First-principles data

KBa2NbS4F2 (P-1)
functional: r²SCAN+rVV10 with independent particles and HSE06's gap, at 589 nm
optical birefringence at λ = 589 nm (provided ħω is below the direct bandgap): 0.106
real part of the refractive index at 589 nm (provided the direct gap exceeds the photon energy): 2.15

TaWCu2 (Fm-3m)
functional: GGA-PBEsol
heat of formation: 0.40 eV atom⁻¹

LiInSe2 (R-3m)
functional: WC
calculated band gap: 0.77 eV
experiment: LiInSe2 (Pna21): band gap = 2.86 eV

TaPd2 (Immm)
functional: r²SCAN
D_calc: 14.03 g/cm^3
ΔE vs. competing phases: -11 meV per atom
crystal binding energy relative to isolated atoms: 5.84 eV atom⁻¹
DOS at EF: 0.57 per eV per atom

MgRhBi (F-43m)
functional: PBEsol with the coupling to phonons
electronic heat capacity coefficient γel: 6.84 mJ/(mol K²)

BaCu(CO3)F2 (P63/m)
functional: r²SCAN+rVV10
D_calc: 5.12 g/cm^3
ΔE vs. competing phases: 7 meV per atom
crystal binding energy relative to isolated atoms: 5.41 eV atom⁻¹

KBaVS4 (P2_1/m)
functional: GGA-PBE
calculated band gap: 1.47 eV

RbNi(SeH)Se (Fmm2)
functional: r²SCAN+rVV10
heat of formation: -0.54 eV atom⁻¹

TaGa3 (I4/mmm), +1.2% biaxial strain in the (001) plane
functional: GGA-PBEsol
bulk resistivity at room temperature: 33.4 micro-ohm cm

KLiBr2 (Cmcm)
functional: HSE06
calculated direct band gap: 5.64 eV

MgScAlO4 (R3m)
functional: r²SCAN
optical permittivity ε_opt: 3.42
min. optical phonon freq.: 147 cm⁻¹
top of the phonon spectrum at Γ with the LO–TO correction applied: 809 cm⁻¹
highest principal index of refraction: 1.88
max. principal BEC of Sc: 4.18 e

B2 RuGa (Pm-3m)
functional: PW91
bulk modulus B: 203 GPa

B2 KF
functional: r²SCAN
remark: without LO-TO splitting
highest-frequency Γ mode without LO–TO splitting: 164 cm⁻¹
experiment: KF (Fm-3m): highest zone-centre phonon = 185.8 cm⁻¹

gamma-TiCu (P4/nmm)
functional: EAM (force field)
volume: 14.8 A^3/atom
experiment: volume = 14.22 Å³/atom (diffraction)

CsCl-type PdCu, -1.2% isotropic strain within the (001) plane
functional: MEAM (force field)
lowest optical phonon frequency at Γ (imaginary shown as negative): 173.5 cm⁻¹

MgPd (P4/mmm), nonmagnetic calculation
functional: r²SCAN
D_calc: 6.93 g/cm^3
crystal binding energy relative to isolated atoms: 3.62 eV atom⁻¹
DOS at EF: 0.33 per eV per atom

Mn2NiPd (I4/mmm)
functional: r²SCAN
heat of formation: -0.37 eV atom⁻¹

SrBi2Te4 (R-3m)
functional: LDA
magnetic moment per atom: 0.00 μB per atom

zinc-blende BeSe, pressure: 10 GPa
functional: r²SCAN
remark: without LO-TO splitting
highest-frequency Γ mode without LO–TO splitting: 567 cm⁻¹
experiment: BeSe (F-43m): highest zone-centre phonon = 501 cm⁻¹ (film, Raman scattering)

Cu3CrI4Br2 (P1)
functional: r²SCAN+rVV10
heat of formation: -0.41 eV atom⁻¹

MnI2·2H2O (Cm)
functional: r²SCAN+rVV10
maximum local magnetic moment: 4.09 μ_B
magnetic polarization J: 0.00 T
magnetic energy difference ΔE = E_other − EFM (lowest-energy other order): -19 meV per magnetic atom

Hf3Co7B2 (R-3m)
functional: GGA-PBE
bulk modulus B: 217 GPa

CaCr2P2 (I4/mmm)
functional: r²SCAN
D_calc: 3.95 g/cm^3
ΔE vs. competing phases: -10 meV per atom
crystal binding energy relative to isolated atoms: 3.94 eV atom⁻¹
DOS at EF: 0.43 per eV per atom

Y3AuO6 (P-1)
functional: HSE06
calculated direct band gap: 3.66 eV